First-principles data

## CuMgYP2 [P3m1]
r²SCAN results
frequency of the strongest Raman-active phonon: 229 cm-1
percentage contribution of the strongest mode to the total integrated Raman intensity: 28
scattering efficiency per unit path length and solid angle of the strongest Raman peak: 4800 ×10⁻⁹ per cm per sr
Raman efficiency (total): 17000 ×10⁻⁹ per cm per sr
isotropic average of the electronic dielectric tensor: 12.09

## SnZnAsP [I212121]
r²SCAN results
frequency of the strongest Raman-active phonon: 210 cm-1
percentage contribution of the strongest mode to the total integrated Raman intensity: 35
scattering efficiency per unit path length and solid angle of the strongest Raman peak: 9500 ×10⁻⁹ per cm per sr
Raman efficiency (total): 27000 ×10⁻⁹ per cm per sr
isotropic average of the electronic dielectric tensor: 11.94

## potassium metaplumbate (K2PbO3) [Cmc21]
r²SCAN results
frequency of the strongest Raman-active phonon: 594 cm-1
percentage contribution of the strongest mode to the total integrated Raman intensity: 32
scattering efficiency per unit path length and solid angle of the strongest Raman peak: 350 ×10⁻⁹ per cm per sr
Raman efficiency (total): 1100 ×10⁻⁹ per cm per sr
isotropic average of the electronic dielectric tensor: 3.43

## Th(SO4)(OH)2 [Pnma]
r²SCAN results
frequency of the strongest Raman-active phonon: 1033 cm-1
percentage contribution of the strongest mode to the total integrated Raman intensity: 16
scattering efficiency per unit path length and solid angle of the strongest Raman peak: 63 ×10⁻⁹ per cm per sr
Raman efficiency (total): 390 ×10⁻⁹ per cm per sr
isotropic average of the electronic dielectric tensor: 2.83

## InSbS [Cm]
r²SCAN+rVV10 and r²SCAN results
frequency of the strongest Raman-active phonon: 119 cm-1
percentage contribution of the strongest mode to the total integrated Raman intensity: 26
scattering efficiency per unit path length and solid angle of the strongest Raman peak: 13000 ×10⁻⁹ per cm per sr
Raman efficiency (total): 48000 ×10⁻⁹ per cm per sr
isotropic average of the electronic dielectric tensor: 10.44

## aluminium thiophosphate (AlPS4) [I-4]
r²SCAN results
frequency of the strongest Raman-active phonon: 284 cm-1
percentage contribution of the strongest mode to the total integrated Raman intensity: 31
scattering efficiency per unit path length and solid angle of the strongest Raman peak: 590 ×10⁻⁹ per cm per sr
Raman efficiency (total): 1900 ×10⁻⁹ per cm per sr
isotropic average of the electronic dielectric tensor: 4.74

## TaAl3Sr3Si2O14 [P321]
r²SCAN results
frequency of the strongest Raman-active phonon: 557 cm-1
percentage contribution of the strongest mode to the total integrated Raman intensity: 20
scattering efficiency per unit path length and solid angle of the strongest Raman peak: 24 ×10⁻⁹ per cm per sr
Raman efficiency (total): 120 ×10⁻⁹ per cm per sr
isotropic average of the electronic dielectric tensor: 3.04

## GeB2F8 [C2]
r²SCAN+rVV10 and r²SCAN results
frequency of the strongest Raman-active phonon: 221 cm-1
percentage contribution of the strongest mode to the total integrated Raman intensity: 13
scattering efficiency per unit path length and solid angle of the strongest Raman peak: 11 ×10⁻⁹ per cm per sr
Raman efficiency (total): 86 ×10⁻⁹ per cm per sr
isotropic average of the electronic dielectric tensor: 2.22

## ErSeI [Pmmn]
r²SCAN+rVV10 and r²SCAN results
frequency of the strongest Raman-active phonon: 134 cm-1
percentage contribution of the strongest mode to the total integrated Raman intensity: 40
scattering efficiency per unit path length and solid angle of the strongest Raman peak: 570 ×10⁻⁹ per cm per sr
Raman efficiency (total): 1400 ×10⁻⁹ per cm per sr
isotropic average of the electronic dielectric tensor: 5.05

## yttrium sesquiselenide (Y2Se3) [Fddd]
r²SCAN+rVV10 and r²SCAN results
frequency of the strongest Raman-active phonon: 159 cm-1
percentage contribution of the strongest mode to the total integrated Raman intensity: 27
scattering efficiency per unit path length and solid angle of the strongest Raman peak: 420 ×10⁻⁹ per cm per sr
Raman efficiency (total): 1500 ×10⁻⁹ per cm per sr
isotropic average of the electronic dielectric tensor: 6.32

## 6H-zinc(II) selenide [P63mc]
r²SCAN results
frequency of the strongest Raman-active phonon: 203 cm-1
percentage contribution of the strongest mode to the total integrated Raman intensity: 30
isotropic average of the electronic dielectric tensor: 6.37
measured: ZnSe (F-43m): electronic permittivity 5.7

## MgB2C2 [Pnnm]
r²SCAN results
frequency of the strongest Raman-active phonon: 408 cm-1
percentage contribution of the strongest mode to the total integrated Raman intensity: 37
scattering efficiency per unit path length and solid angle of the strongest Raman peak: 4500 ×10⁻⁹ per cm per sr
Raman efficiency (total): 12000 ×10⁻⁹ per cm per sr
isotropic average of the electronic dielectric tensor: 7.71

## Ga2InN3 [Cc]
r²SCAN results
frequency of the strongest Raman-active phonon: 593 cm-1
percentage contribution of the strongest mode to the total integrated Raman intensity: 21
scattering efficiency per unit path length and solid angle of the strongest Raman peak: 150 ×10⁻⁹ per cm per sr
Raman efficiency (total): 750 ×10⁻⁹ per cm per sr
isotropic average of the electronic dielectric tensor: 6.37
measured: Ga2InN3 (alloy, P63mc): electronic permittivity 5.48 (film, NIR-UV spectroscopic ellipsometry)

## ZrSmF7 [P21]
r²SCAN results
frequency of the strongest Raman-active phonon: 633 cm-1
percentage contribution of the strongest mode to the total integrated Raman intensity: 27
scattering efficiency per unit path length and solid angle of the strongest Raman peak: 14 ×10⁻⁹ per cm per sr
Raman efficiency (total): 54 ×10⁻⁹ per cm per sr
isotropic average of the electronic dielectric tensor: 2.22

## BaBS3 [P1]
r²SCAN+rVV10 and r²SCAN results
frequency of the strongest Raman-active phonon: 54 cm-1
percentage contribution of the strongest mode to the total integrated Raman intensity: 10
scattering efficiency per unit path length and solid angle of the strongest Raman peak: 160 ×10⁻⁹ per cm per sr
Raman efficiency (total): 1600 ×10⁻⁹ per cm per sr
isotropic average of the electronic dielectric tensor: 4.43

## beta-zinc(II) oxalate
r²SCAN results
frequency of the strongest Raman-active phonon: 1486 cm-1
percentage contribution of the strongest mode to the total integrated Raman intensity: 37
scattering efficiency per unit path length and solid angle of the strongest Raman peak: 150 ×10⁻⁹ per cm per sr
Raman efficiency (total): 390 ×10⁻⁹ per cm per sr
isotropic average of the electronic dielectric tensor: 3.00